DFT results

Be2IrNi [Fm-3m, No. 225] was studied in r²SCAN, where its calculated band gap equals 0.00 eV.
Within r2SCAN+D3, α-zirconium nitride bromide is found to have a calculated band gap of 2.22 eV.
Within HSE, TlLaSnTe3 [Imm2] is found to have a calculated band gap of 1.13 eV.
sodium hexafluorophosphate (NaPF6) [Fm-3m, No. 225] (biaxially strained by +4.5% in the (001) plane) was studied in rSCAN, where its calculated band gap equals 8.08 eV.
SrBi2O6 [P-31m] was studied in HSE, where its calculated band gap equals 2.77 eV. In the lab, it shows an optical gap of 1.93 eV (diffuse reflectance).
Within HSE06@PBE, ordered Ba0.5Ca0.5CO3 [R-3m, No. 166] is found to have a calculated band gap of 6.11 eV.
AsIMgSe2 [C2/m, No. 12] was studied in HSE, where its calculated band gap equals 1.44 eV.
GeHf2 [I4/mcm, No. 140] (+2.4% (001) biaxial strain, out-of-plane dimension fixed) was studied in BLYP, where its calculated band gap equals 0.00 eV. As measured, unstrained GeHf2 (I4/mcm) has a band gap of 0 eV (metallic, no gap).
Within r2SCAN+rVV10, Na2SnCl6 [P-31m] is found to have a calculated band gap of 2.94 eV.
H6Rb3Rh [P-3m1, No. 164] was studied in r²SCAN, where its calculated band gap equals 2.23 eV.
Within revPBE, CoFe2Ni [Cmmm, No. 65] is found to have a calculated band gap of 0.00 eV.
As2Be2Cd [P-3m1, No. 164] was studied in HSE, where its calculated band gap equals 0.00 eV.
Within GGA-PBEsol, fcc copper (biaxially strained by -2.4% in the (001) plane) is found to have a calculated band gap of 0.00 eV. In the lab, unstrained Cu (Fm-3m) shows a band gap of 0 eV (a metal, no gap).
Within HSE06@PBE, ordered In0.125Ga0.875Se [P3m1, No. 156] (biaxially strained by -4.5% in the (0001) plane) is found to have a calculated band gap of 1.90 eV.
AuBaCuPt3 [P-6m2, No. 187] was studied in r²SCAN, where its calculated band gap equals 0.00 eV.
Hg2Mo3Te3 [Cmcm, No. 63] was studied in r2SCAN+rVV10, where its calculated band gap equals 0.00 eV.
barium diiodide (BaI2) [P-3m1, No. 164] (non-spin-polarized) was studied in r2SCAN+rVV10, where its calculated band gap equals 3.87 eV.
Within mBJ, KLiTe [P4/nmm, No. 129] (ε_[001] = -1%, uniaxial) is found to have a calculated band gap of 4.04 eV.
B2 AlIr (under an applied pressure of 5 GPa) was studied in GGA-PBEsol, where its calculated band gap equals 0.00 eV.
Within GGA-PBEsol, nickel monoboride (NiB) [Cmcm, No. 63] (biaxially strained by +1% in the (001) plane) is found to have a calculated band gap of 0.00 eV. In experiments on unstrained NiB (Cmcm), the band gap is 0 eV (metallic, no gap).
A (001) slab of magnesia (MgO) (thickness ≈ 10 Å, Ge substituted for the outermost Mg) was studied in HSE, where its calculated band gap equals 2.71 eV.
diamond (carbon) was studied in PBE+D4, where its calculated band gap equals 4.53 eV. As measured, it has a band gap of 5.6 eV (diamond, 300 K).
Within PBE0, MgPb2S2Se [P-3m1, No. 164] (in the Pb2CdS2Se lattice) is found to have a calculated band gap of 1.70 eV.
Within G0W0 with spin-orbit coupling, I2NaO4Sb3 [Amm2, No. 38] is found to have a calculated band gap of 2.39 eV.
BiLiO2 [Fdd2, No. 43] was studied in HSE, where its calculated band gap equals 2.23 eV.
Within GGA-PBEsol, lithium iodide (LiI) [Fm-3m, No. 225] (under an applied pressure of 1 GPa) is found to have a calculated band gap of 4.32 eV. In experiments on LiI (Fm-3m) at ambient pressure, the band gap is 5.9 eV.
Within r2SCAN+U+rVV10, CrMgO3 [Pc, No. 7] is found to have a calculated band gap of 0.48 eV.
purple gold (AuAl2) [Fm-3m, No. 225] (in the PtAl2 lattice) was studied in revPBE, where its calculated band gap equals 0.00 eV. In the lab, unstrained AuAl2 (Fm-3m) shows a band gap of 0 eV (a metal, no gap).
Within r2SCAN+rVV10, B2BeIr2 [I4/mmm, No. 139] is found to have a calculated band gap of 0.00 eV.
HMgNi3 [Pm-3m, No. 221] was studied in r²SCAN, where its calculated band gap equals 0.00 eV.
Within r²SCAN, CaF4Pb [P4/mmm, No. 123] is found to have a calculated band gap of 4.82 eV.
An isolated sheet of SSeW [R3m, No. 160] (3-layer slab) was studied in HSE06@PBE, where its calculated band gap equals 0.98 eV. Experiment gives SSeW (R3m) an optical gap of 1.84 eV (film, 1 layer, photoluminescence band centre).